PrBr3 (P63/m): calculated and measured properties

### Volume
| source | value | notes |
|---|---|---|
| r²SCAN+rVV10 | 30.27 Å³/atom | calculated |
| lab | 29.59 Å³/atom | diffraction |

### Density
| source | value | notes |
|---|---|---|
| r²SCAN+rVV10 | 5.22 g/cm³ | calculated |
| lab | 5.26 g/cm³ | - |
| lab | 5.28 g/cm³ | hexagonal, 298 K |

### Formation energy
| source | value | notes |
|---|---|---|
| r²SCAN+rVV10 | -2.197 eV/atom | calculated |
| lab | -891.2 kJ/mol, or -2.309 eV/atom | formation enthalpy, 298.15 K |

### Heat capacity at 300 K
| source | value | notes |
|---|---|---|
| PET-OMat, quasi-harmonic to first order, at constant pressure (on a structure that the potential relaxed and DFT didn't), by a learned potential | 101.2 J/(K mol PrBr3) | calculated |
| PBEsol, quasi-harmonic to first order, at constant pressure | 99.6 J/(K mol PrBr3) | calculated |
| lab | 101.7 J/(mol K) | heat capacity, 298.15 K |